Simulation summary

We ran r2SCAN with HSE06 band edges on a film of Nb3Os on CdS(000-1) (remark: this method failed its lab check) and found that its n-type Schottky barrier height is 0.18 eV and its p-type Schottky barrier height is 1.99 eV.
We ran r2SCAN+U on K2CeGe2O6 (C2/m) and found that its convex hull distance ΔE_hull is 25 meV per atom and its ρ is 4.21 g/cm3.
When La3Cu4Al2 (C2/m) is calculated with r2SCAN, the maximum ρλ over the transport axes is 20.4 ×10⁻¹⁶ Ω m².
When a (100)-oriented surface of CaPdSn (Pnma, no. 62) (top layer Ca, then Sn) is calculated with r2SCAN, the work function Φ is 2.7 eV.
We ran r2SCAN with HSE06 band edges on a missing Y atom (v_{Y}) in YIn3S6 (P2_1/m, no. 11) (Δμ at the growth limit of lowest defect ΔH_f) (remark: further charges may be stable) and found that its formation energy in the +1 charge state with the Fermi level at the valence band maximum is -0.04 eV, its formation energy in the -1 charge state with the Fermi level at the valence band maximum is 1.74 eV and its formation energy in the -3 charge state with the Fermi level at the valence band maximum is 4.36 eV.
We ran r2SCAN shifted to the HSE06 gap on IrP3O9 (Cc) and found that its lowest photon energy with direct absorption coefficient α_dir ≥ 1 μm⁻¹ is 4.40 eV, its calculated absorption edge offset above E_g is 0.09 eV, its lowest photon energy with direct absorption coefficient α_dir ≥ 10 μm⁻¹ is 4.63 eV, its α_direct at λ = 589 nm is 0.00 per μm and its η_max of an ideal 0.5 μm thick solar cell (direct transitions only) is 0.0 %.
We ran PBEsol on CoNi4Cu3 (P2/m) (+1% biaxial strain in the (001) plane) and found that its net magnetization is 0.4 Bohr magnetons per atom.
We ran r2SCAN with HSE06 band edges on S on N's site in Sn2O(CN2) (Pccn) (remark: further charges may be stable) and found that its (-1/+1) CTL above the VBM is 1.13 eV and its (-1/+1) CTL below the CBM is 0.86 eV.
We ran r2SCAN on Ta2RhAu (Pmmm, no. 47) and found that its C11 is 380 GPa, its C12 is 179 GPa, its C13 is 125 GPa, its C22 is 387 GPa, its C23 is 153 GPa and its C33 is 429 GPa.
We ran r2SCAN+U+rVV10 and HSE06 on TiOBr (Pmmn, no. 59) and found that its strongest infrared line wavenumber is 411 cm-1, its intensity of the strongest IR band is 1776 km/mol, its combined IR intensity of all vibrational modes is 2588 km/mol and its max. polar LO freq. is 746 cm-1.
We ran r2SCAN on Y2Cu2Sn (Cmmm) and found that its DOS at E_F is 0.71 per eV per atom.
We ran r2SCAN+U shifted to the HSE06 gap on FeGe(BO3)2 (P-1, no. 2) and found that its refractive index in the long-wavelength limit is 1.83, its ε_∞ is 3.36, its n at 589 nm is 1.85, its optical birefringence (λ → ∞) is 0.087, its Δn at 589 nm is 0.091 and its Abbe value is 52.
When Sc4Ru2Cu (R-3m, no. 166) is calculated with r2SCAN, the reflectivity (450 nm) is 50 %, the reflectivity (550 nm) is 55 %, the reflectivity (633 nm) is 60 % and the reflectivity (650 nm) is 60 %.
We ran HSE06 on Ga4SnSe7 (Pc, no. 7) and found that its calculated energy gap is 2.6 eV. Measurements on it find a band gap of 2.55 eV (monoclinic, single crystal).
When La2S3 (R-3c) is calculated with r2SCAN+rVV10 shifted to the HSE06 gap, the index of refraction at 589 nm for light polarized perpendicular to the c-axis is 2.47 and the refractive index for 589 nm light polarised parallel to the c-axis is 2.42. Experimentally, La2S3 (phase not stated) has a refractive index of 2.85 (at 589 nm) and a refractive index of 2.85 (at 589 nm, only one index listed).
When SrGa2Te4 (I4/m, no. 87) is calculated with HSE06, the calculated energy gap is 1.0 eV. Experimentally, SrGa2Te4 (I4/mcm) has a band gap of 0.93 eV (powder, 295 K, diffuse reflectance).
When 4H-BaMnO3 is calculated with r2SCAN+U, the linear pressure coefficient of E_g is 24.8 meV/GPa, the calculated V(dE_g/dV) is -3.27 eV, the calculated dE_g^dir/d ln V is -3.27 eV, the d ln M/d ln V is 0.45 and the bulk modulus −V(∂P/∂V) is 132 GPa.
When C15 NbCo2 (Fd-3m) (+2% biaxial strain in the (001) plane) is calculated with HSE06, the wavenumber of the lowest-lying optical phonon at the Brillouin zone centre (negative if imaginary) is -95.93 cm-1.
When holes in Ge3Se2S (C2/m) is calculated with r2SCAN + spin-orbit coupling (remark: The undoped crystal's own electrons and holes change the coefficient by 10 μV/K or more up to 10¹⁸ per cm³ at 300 K, up to 10¹⁹ at 600 K and up to 10¹⁹ at 900 K, and the second set's often at heavier doping and lower temperature too. Those values hang on the overlap, and on giving electrons and holes the same relaxation time. r2SCAN can close a real gap. HSE06 gives these bands a gap of 0.15 eV), the maximum PF/τ at 300 K with a Seebeck coefficient of at least 100 μV/K in magnitude is 2.8 ×10¹⁰ W/(m K² s) and the maximum PF/τ at 600 K with a Seebeck coefficient of at least 100 μV/K in magnitude is 13 ×10¹⁰ W/(m K² s).
When I-42d AgInTe2(001) deposited on P4_2/mnm FeF2(001) is calculated with r2SCAN+rVV10 with HSE06 band edges, the E_v(AgInTe2) - E_v(FeF2) is 0.567 eV and the E_c(AgInTe2) - E_c(FeF2) is -2.35 eV.
When Zr at the Lu position (Zr_{Lu}) in scheelite LuVO4 is calculated with r2SCAN with HSE06 band edges (remark: further charges may be stable), the photoluminescence linewidth at 300 K for recombination of a valence-band hole with the defect in charge state 0 is 0.62 eV.
We ran PBEsol on Nb2Ru7Co (P3m1, no. 156) and found that its heat of formation is 0.1 eV per atom.
When a missing O atom (v_{O}) in X1-Lu2SiO5 (Wyckoff 4e, fractional coordinates (0.4, 0.7, 0.5), defect formation energy minimized over allowed chemical potentials) is calculated with r2SCAN with HSE06 band edges (remark: further charges may be stable), the defect formation enthalpy with the Fermi energy at midgap is 0.91 eV.
When the O self-interstitial (O_{i}) in monoclinic Y2O3 (C2/m, no. 12) is calculated with r2SCAN with HSE06 band edges (remark: further charges may be stable), the number of unpaired electrons (q = +1) is 1, the number of unpaired electrons (q = 0) is 0.00 and the number of unpaired electrons (q = -2) is 0.00.